{"formula": "Ag2Ga2S3Te", "sg": "C2, No. 5", "xc": "r2SCAN", "remark": "signs depend on the cell's orientation", "Pockels coefficient (r32) [pm/V]": -3.47, "Pockels coefficient (r43) [pm/V]": -3.36, "Pockels coefficient (r52) [pm/V]": -2.77, "Pockels coefficient (r63) [pm/V]": -2.68, "Pockels coefficient (r41) [pm/V]": -2.65, "Pockels coefficient (r22) [pm/V]": -1.80}
{"formula": "CCe2Ge2Tc2", "sg": "C2/m, No. 12", "xc": "r2SCAN", "states at the Fermi level per eV per atom of its element (Ce 5d)": 0.46, "states at the Fermi level per eV per atom of its element (Ce 4f)": 1.17, "states at the Fermi level per eV per atom of its element (Tc 4d)": 0.68, "states at the Fermi level per eV per atom of its element (Ge 4s)": 0.019, "states at the Fermi level per eV per atom of its element (Ge 4p)": 0.17, "states at the Fermi level per eV per atom of its element (C 2p)": 0.067}
{"formula": "Nd2NiRu", "sg": "P2_1/m, No. 11", "xc": "r2SCAN", "energy of formation [eV per atom]": -0.2}
{"formula": "Mg8PdZn3", "sg": "P2, No. 3", "xc": "r2SCAN", "energy of formation [eV per atom]": -0.2}
{"formula": "Hf2NiSn", "sg": "P2_1/m, No. 11", "xc": "r2SCAN", "electrons per atom (filled shells, Sn 5p)": 3.2, "band centre from the Fermi level (filled shells, Sn 5p) [eV]": -2.99}
{"formula": "F6FeTl", "sg": "R-3, No. 148", "xc": "MS0", "largest spin moment on one atom [μB]": 4.283}
{"formula": "n = 3 Ruddlesden–Popper O10Sr4Ti3", "case": "biaxial ε∥ = -1%, (001) plane", "experiment": "unstrained O10Sr4Ti3 (I4/mmm): electronic permittivity = 4.7 (powder, infrared reflectivity fit)", "xc": "r2SCAN+D3(BJ)", "lowest optical phonon at the zone centre (negative if imaginary) [cm⁻¹]": 78.27, "mean electronic relative permittivity": 5.096, "long-wavelength refractive index (mean over directions)": 2.257, "birefringence (extraordinary less ordinary index)": -0.049}
{"formula": "Sr4Cu3Zn", "sg": "Pmm2", "xc": "r2SCAN", "width of hyperbolic range [eV]": 0.00, "mean interband ε2 from 800 to 2500 nm": 30}
{"formula": "NbI5", "sg": "P-1", "experiment": "NbI5 (phase not stated): band gap = 1.0 eV", "xc": "rev-vdW-DF2", "calculated band gap [eV]": 0.6}
{"formula": "C10H16Cl5Cu3N4Se2", "sg": "C2/c, No. 15", "xc": "r2SCAN with spin–orbit coupling", "r2SCAN gap with the coupling [eV]": 0.70}
{"formula": "a-Ge–Sb–S (19 at.% Ge, 45 at.% Sb and 36 at.% S)", "xc": "r2SCAN+rVV10", "remark": "a learned potential made the glass; this method failed its lab check; its conductivities tend to be low", "Allen-Feldman thermal conductivity (600 K) [W/(m K)]": 0.160}
{"formula": "Br4CeH2La", "sg": "P-6m2, No. 187", "xc": "r2SCAN+rVV10", "gap slope with pressure [meV/GPa]": -6.8, "calculated gap slope with log volume [eV]": 0.15, "calculated least direct gap slope with log volume [eV]": 0.15, "log moment slope with log volume": 0.03, "hydrostatic bulk modulus [GPa]": 21.7}